Measured properties

By experiment, one obtains for YCuSb2 (P4/nmm, 8 atoms per cell, polycrystal, X-ray powder diffraction refinement) a unit cell volume of 179 Å³. By experiment, one obtains for K3Ta2AsS11 (Cc, Z = 4, 100 K, diffraction) a unit cell volume of 1650 Å³. Measurements on YAlPd (P-62m, Z = 3, 300 K, X-ray powder diffraction) yield a unit cell volume of 178 Å³. Measurements on LaCr2Al20 (CeCr2Al20 type, Fd-3m, 184 atoms per cell) yield a unit cell volume of 3090 Å³. By experiment, one obtains for ZnS (15R, R3m, Z = 15, hexagonal axes) a unit cell volume of 592 Å³. By experiment, one obtains for K2Be2PbF8 (R-3m, hexagonal axes, 39 atoms per cell, diffraction) a unit cell volume of 528 Å³. Measurements on RuSi (FeSi type (B20), P213, Z = 4) yield a unit cell volume of 106 Å³. By experiment, one obtains for NbSi2 (hexagonal, P6222, 9 atoms per cell) a unit cell volume of 133 Å³. By experiment, one obtains for TiO2 (rutile, P42/mnm, Z = 2) a unit cell volume of 62 Å³. Measurements on NaAl11O17 (D5_6, P63/mmc, Z = 2) yield a unit cell volume of 609 Å³. Measurements on SrVO3 (Pm-3m, 5 atoms per cell, powder X-ray diffraction) yield a unit cell volume of 57 Å³. Measurements on EuBr2 (SrBr2 type, P4/n, Z = 10) yield a unit cell volume of 951 Å³. Measurements on KCoF3 (perovskite, Pm-3m, Z = 1, 298 K, cubic or pseudocubic cell) yield a unit cell volume of 67 Å³. Measurements on SrLiTa2HO7 (Ama2, 48 atoms per cell, powder, Rietveld refinement) yield a unit cell volume of 576 Å³. Measurements on CuH6C3S3I (P-1, 28 atoms per cell, 293 K, diffraction) yield a unit cell volume of 434 Å³. By experiment, one obtains for Hf2Fe (Fd-3m, Z = 32) a unit cell volume of 1760 Å³. Measurements on CoIn2S4 (spinel, Fd-3m, Z = 8) yield a unit cell volume of 1210 Å³. By experiment, one obtains for UOs2 (MgCu2 type (C15), Fd-3m, 24 atoms per cell, 297 K, X-ray powder diffraction) a unit cell volume of 424 Å³. By experiment, one obtains for TiNi2Sn (full-Heusler cubic, Fm-3m, 16 atoms per cell, powder) a unit cell volume of 226 Å³. Measurements on Co2FeAl (Fm-3m, Z = 4, bulk) yield a unit cell volume of 188 Å³. By experiment, one obtains for C6H4N2O (C2/m, Z = 4, 173 K, diffraction) a unit cell volume of 515 Å³. By experiment, one obtains for ThMg2 (MgCu2 type, Fd-3m, Z = 8) a unit cell volume of 626 Å³. Measurements on K2Cd2O3 (P21/c, 14 atoms per cell, diffraction) yield a unit cell volume of 255 Å³. By experiment, one obtains for SrPdIn2 (Cmcm, Z = 4, powder, X-ray diffraction) a unit cell volume of 387 Å³.